* uranium digermanide (UGe2) (Cmmm), under biaxial strain of +4.5% in the (100) plane, other dimensions fixed: DFT-PBEsol net spin moment 0.6 μ_B/atom; vs experiment: unstrained UGe2 (Cmmm): saturation moment per atom 0.47 μB (single crystal, 2 K, SQUID magnetometry)
* Hg3PF6 (P-31m): DFT-r2SCAN density of states at the Fermi level 0.086 per eV per atom
* AgH3F4 (R-3c): DFT-HSE06 calculated minimum direct energy gap 4.75 eV, calculated Eg^SOC 4.58 eV, calculated direct band gap with SOC 4.58 eV
* Mg3HgO4 (Pmn21): DFT-r2SCAN electronic band gap at the r2SCAN level without SOC 1.66 eV
* La2NiRh3Ga4 (P-4m2): DFT-r2SCAN plasma frequency ωp 4.09 eV, square root of the mean-square Fermi velocity 4.47 ×10⁵ m/s, λ × ρ0 13.9 ×10⁻¹⁶ Ω m², smallest principal plasma frequency 3.02 eV, maximum Drude plasma frequency 4.54 eV, ρ × λ (best axis) 11.0 ×10⁻¹⁶ Ω m²
* K3Pm2TmSe6 (C2/m): r2SCAN+rVV10 electron mass parallel to the b-axis 0.47 m₀, electron m* (∥ a) 0.47 m₀, me* (⊥ ab) 0.73 m₀
* Ge3SiO8 (P3_221): DFT-r2SCAN thermal-expansion term (dE_g/dT)_TE at room temperature -0.07 meV/K, band gap shift due to zero-point lattice expansion -18 meV, thermal expansion contribution to the band gap renormalization at room temperature (including zero-point expansion) -29 meV
* half-Heusler HfRhBi: DFT-r2SCAN phonon cut-off frequency ν_max 214 cm⁻¹, zone-center wavenumber νLO of the highest longitudinal mode 213 cm⁻¹, mean vibrational frequency 133 cm⁻¹, θD (from mean phonon frequency) 255 K, largest phonon band gap 6 cm⁻¹, zero-point vibrational energy (ZPVE) 24.7 meV per atom